DFT results

Measurements on unstrained TiPd3 (Pm-3m) find a volume of 13.94 Å³/atom (diffraction). When L12 TiPd3 [Pm-3m] (-3% uniaxial strain along [111]) is calculated with OFR2, the volume is 14 Å³ per atom.
We ran r2SCAN on NdNiAl4 [Cmcm] and found that its optical dielectric constant (real part, 633 nm) is 1.1 and its imaginary part of the dielectric function at 633 nm is 23.